{"compound": "Ti4CN3", "space_group": "Pm-3m", "method": "r²SCAN", "frequency of the highest phonon mode [cm^-1]": 692, "mean phonon frequency [cm^-1]": 409, "first-moment Debye temperature [K]": 785, "widest phononic band gap [cm^-1]": 119, "zero-point vibrational energy (ZPVE) [meV/atom]": 76.1, "isochoric specific heat capacity (298 K) [J/g·K]": 0.585}
{"compound": "AuLaO3", "space_group": "Pbcm", "method": "r²SCAN", "frequency of the highest phonon mode [cm^-1]": 682, "zone-center wavenumber νLO of the highest longitudinal mode [cm^-1]": 682, "mean phonon frequency [cm^-1]": 307, "first-moment Debye temperature [K]": 589, "widest phononic band gap [cm^-1]": 65, "zero-point vibrational energy (ZPVE) [meV/atom]": 57.1}
{"compound": "AgBa2P", "space_group": "R-3m", "method": "r²SCAN+rVV10", "frequency of the highest phonon mode [cm^-1]": 239, "zone-center wavenumber νLO of the highest longitudinal mode [cm^-1]": 239, "mean phonon frequency [cm^-1]": 98, "first-moment Debye temperature [K]": 188, "widest phononic band gap [cm^-1]": 44, "zero-point vibrational energy (ZPVE) [meV/atom]": 18.2}
{"compound": "Au2SbF8", "space_group": "C2/m", "method": "r²SCAN+rVV10", "remark": "may be too low, without LO-TO splitting", "frequency of the highest phonon mode [cm^-1]": 703}
{"compound": "BiMnB2O6", "space_group": "P-1", "method": "r²SCAN+U", "frequency of the highest phonon mode [cm^-1]": 1372, "zone-center wavenumber νLO of the highest longitudinal mode [cm^-1]": 1356, "mean phonon frequency [cm^-1]": 498, "first-moment Debye temperature [K]": 956, "widest phononic band gap [cm^-1]": 207, "zero-point vibrational energy (ZPVE) [meV/atom]": 92.7}
{"compound": "RhSbS4", "space_group": "C2/m", "method": "r²SCAN+rVV10", "frequency of the highest phonon mode [cm^-1]": 367, "zone-center wavenumber νLO of the highest longitudinal mode [cm^-1]": 365, "mean phonon frequency [cm^-1]": 242, "first-moment Debye temperature [K]": 463, "widest phononic band gap [cm^-1]": 9, "zero-point vibrational energy (ZPVE) [meV/atom]": 44.9}
{"compound": "Ag3TiF8", "space_group": "C222", "method": "r²SCAN", "remark": "has imaginary modes; may be too low, without LO-TO splitting", "frequency of the highest phonon mode [cm^-1]": 601}
{"compound": "NbBr4", "space_group": "C2/m", "method": "r²SCAN+rVV10", "frequency of the highest phonon mode [cm^-1]": 323, "zone-center wavenumber νLO of the highest longitudinal mode [cm^-1]": 323, "mean phonon frequency [cm^-1]": 136, "first-moment Debye temperature [K]": 261, "widest phononic band gap [cm^-1]": 9, "zero-point vibrational energy (ZPVE) [meV/atom]": 25.3}
{"compound": "InPt2Y", "space_group": "P6_3/mmc", "method": "r²SCAN", "frequency of the highest phonon mode [cm^-1]": 185, "mean phonon frequency [cm^-1]": 113, "first-moment Debye temperature [K]": 216, "widest phononic band gap [cm^-1]": 20, "zero-point vibrational energy (ZPVE) [meV/atom]": 20.9, "isochoric specific heat capacity (298 K) [J/g·K]": 0.163}
{"compound": "monoclinic Nb12O29", "method": "r²SCAN", "remark": "has imaginary modes; may be too low, without LO-TO splitting", "frequency of the highest phonon mode [cm^-1]": 968}
{"compound": "CaAu2S4O16", "space_group": "C2/m", "method": "r²SCAN", "frequency of the highest phonon mode [cm^-1]": 1373, "zone-center wavenumber νLO of the highest longitudinal mode [cm^-1]": 1350, "mean phonon frequency [cm^-1]": 504, "first-moment Debye temperature [K]": 966, "widest phononic band gap [cm^-1]": 135, "zero-point vibrational energy (ZPVE) [meV/atom]": 93.7}
{"compound": "V2C", "space_group": "P-3m1", "method": "r²SCAN", "frequency of the highest phonon mode [cm^-1]": 734, "mean phonon frequency [cm^-1]": 406, "first-moment Debye temperature [K]": 778, "widest phononic band gap [cm^-1]": 227, "zero-point vibrational energy (ZPVE) [meV/atom]": 75.4, "isochoric specific heat capacity (298 K) [J/g·K]": 0.475, "observed": "V2C (phase not stated): Debye temperature 490 K (calorimetric, low-temperature specific heat)"}
{"compound": "Li14P2O3N6", "space_group": "P-3", "method": "r²SCAN", "frequency of the highest phonon mode [cm^-1]": 1063, "zone-center wavenumber νLO of the highest longitudinal mode [cm^-1]": 1063, "mean phonon frequency [cm^-1]": 478, "first-moment Debye temperature [K]": 918, "widest phononic band gap [cm^-1]": 146, "zero-point vibrational energy (ZPVE) [meV/atom]": 89.0}
{"compound": "RuOF", "space_group": "P42/m", "method": "r²SCAN", "frequency of the highest phonon mode [cm^-1]": 767, "zone-center wavenumber νLO of the highest longitudinal mode [cm^-1]": 767, "mean phonon frequency [cm^-1]": 358, "first-moment Debye temperature [K]": 688, "widest phononic band gap [cm^-1]": 58, "zero-point vibrational energy (ZPVE) [meV/atom]": 66.7}
{"compound": "HfRuTe", "space_group": "F-43m", "method": "r²SCAN", "frequency of the highest phonon mode [cm^-1]": 255, "zone-center wavenumber νLO of the highest longitudinal mode [cm^-1]": 254, "mean phonon frequency [cm^-1]": 155, "first-moment Debye temperature [K]": 298, "widest phononic band gap [cm^-1]": 9, "zero-point vibrational energy (ZPVE) [meV/atom]": 28.9}
{"compound": "Cu4O9P2", "space_group": "Pnma", "method": "r²SCAN", "frequency of the highest phonon mode [cm^-1]": 1246, "zone-center wavenumber νLO of the highest longitudinal mode [cm^-1]": 1246, "mean phonon frequency [cm^-1]": 439, "first-moment Debye temperature [K]": 842, "widest phononic band gap [cm^-1]": 277, "zero-point vibrational energy (ZPVE) [meV/atom]": 81.6}
{"compound": "ZnIO4H", "space_group": "Cc", "method": "r²SCAN+rVV10", "frequency of the highest phonon mode [cm^-1]": 3677, "zone-center wavenumber νLO of the highest longitudinal mode [cm^-1]": 3677}
{"compound": "Ir2Ag3LiO6", "space_group": "C2/m", "method": "r²SCAN", "remark": "may be too low, without LO-TO splitting", "frequency of the highest phonon mode [cm^-1]": 618}
{"compound": "Cr2Cs6O7", "space_group": "P2_1/c", "method": "r²SCAN+U", "frequency of the highest phonon mode [cm^-1]": 792, "zone-center wavenumber νLO of the highest longitudinal mode [cm^-1]": 792, "mean phonon frequency [cm^-1]": 228, "first-moment Debye temperature [K]": 438, "widest phononic band gap [cm^-1]": 260, "zero-point vibrational energy (ZPVE) [meV/atom]": 42.4}
{"compound": "calcium ferrite-type MgAl2O4", "space_group": "Pnma", "method": "r²SCAN", "frequency of the highest phonon mode [cm^-1]": 901, "zone-center wavenumber νLO of the highest longitudinal mode [cm^-1]": 901, "mean phonon frequency [cm^-1]": 459, "first-moment Debye temperature [K]": 881, "widest phononic band gap [cm^-1]": 0, "zero-point vibrational energy (ZPVE) [meV/atom]": 85.4, "observed": "MgAl2O4 (Fd-3m): Debye temperature 862 K (300 K, from elastic constants, derived from measured elastic moduli at T)"}
{"compound": "BaAsF", "space_group": "Cmcm", "method": "r²SCAN+rVV10", "frequency of the highest phonon mode [cm^-1]": 278, "mean phonon frequency [cm^-1]": 148, "first-moment Debye temperature [K]": 284, "widest phononic band gap [cm^-1]": 0, "zero-point vibrational energy (ZPVE) [meV/atom]": 27.5, "isochoric specific heat capacity (298 K) [J/g·K]": 0.307}
{"compound": "AlCo4Fe3", "space_group": "P4/mmm", "method": "r²SCAN", "frequency of the highest phonon mode [cm^-1]": 376, "mean phonon frequency [cm^-1]": 245, "first-moment Debye temperature [K]": 470, "widest phononic band gap [cm^-1]": 16, "zero-point vibrational energy (ZPVE) [meV/atom]": 45.6, "isochoric specific heat capacity (298 K) [J/g·K]": 0.411}
{"compound": "MoZrBa2O6", "space_group": "I4/mmm", "method": "r²SCAN+U", "frequency of the highest phonon mode [cm^-1]": 793, "mean phonon frequency [cm^-1]": 295, "first-moment Debye temperature [K]": 566, "widest phononic band gap [cm^-1]": 61, "zero-point vibrational energy (ZPVE) [meV/atom]": 54.8, "isochoric specific heat capacity (298 K) [J/g·K]": 0.368}
{"compound": "CaRh3B2", "space_group": "P6/mmm", "method": "r²SCAN", "frequency of the highest phonon mode [cm^-1]": 684, "mean phonon frequency [cm^-1]": 276, "first-moment Debye temperature [K]": 529, "widest phononic band gap [cm^-1]": 50, "zero-point vibrational energy (ZPVE) [meV/atom]": 51.2, "isochoric specific heat capacity (298 K) [J/g·K]": 0.340}
{"compound": "YSi2", "space_group": "C2/m", "method": "r²SCAN", "frequency of the highest phonon mode [cm^-1]": 446, "mean phonon frequency [cm^-1]": 239, "first-moment Debye temperature [K]": 459, "widest phononic band gap [cm^-1]": 40, "zero-point vibrational energy (ZPVE) [meV/atom]": 44.5, "isochoric specific heat capacity (298 K) [J/g·K]": 0.455}
{"compound": "SnO2Se2Cl8", "space_group": "C2/c", "method": "r²SCAN+rVV10", "frequency of the highest phonon mode [cm^-1]": 824, "zone-center wavenumber νLO of the highest longitudinal mode [cm^-1]": 824, "mean phonon frequency [cm^-1]": 213, "first-moment Debye temperature [K]": 409, "widest phononic band gap [cm^-1]": 332, "zero-point vibrational energy (ZPVE) [meV/atom]": 39.6}
{"compound": "MgNaSb", "space_group": "P4/nmm", "method": "r²SCAN+rVV10", "frequency of the highest phonon mode [cm^-1]": 301, "zone-center wavenumber νLO of the highest longitudinal mode [cm^-1]": 288, "mean phonon frequency [cm^-1]": 146, "first-moment Debye temperature [K]": 281, "widest phononic band gap [cm^-1]": 24, "zero-point vibrational energy (ZPVE) [meV/atom]": 27.2}
{"compound": "AuF", "space_group": "Pnma", "method": "r²SCAN+rVV10", "remark": "may be too low, without LO-TO splitting", "frequency of the highest phonon mode [cm^-1]": 425}
{"compound": "NiLaSi2", "space_group": "Cmcm", "method": "r²SCAN", "frequency of the highest phonon mode [cm^-1]": 359, "mean phonon frequency [cm^-1]": 209, "first-moment Debye temperature [K]": 401, "widest phononic band gap [cm^-1]": 13, "zero-point vibrational energy (ZPVE) [meV/atom]": 38.9, "isochoric specific heat capacity (298 K) [J/g·K]": 0.358, "observed": "Debye temperature 451 K (calorimetric, low-temperature heat capacity)"}
{"compound": "V2FeSe4", "space_group": "Cm", "method": "r²SCAN", "remark": "may be too low, without LO-TO splitting", "frequency of the highest phonon mode [cm^-1]": 292}
{"compound": "CrInSbO6", "space_group": "P4_2nm", "method": "r²SCAN+U", "frequency of the highest phonon mode [cm^-1]": 778, "mean phonon frequency [cm^-1]": 384, "first-moment Debye temperature [K]": 737, "widest phononic band gap [cm^-1]": 20, "zero-point vibrational energy (ZPVE) [meV/atom]": 71.5, "isochoric specific heat capacity (298 K) [J/g·K]": 0.432}
{"compound": "In3Si23", "space_group": "Pm-3n", "method": "r²SCAN", "remark": "has imaginary modes", "frequency of the highest phonon mode [cm^-1]": 477}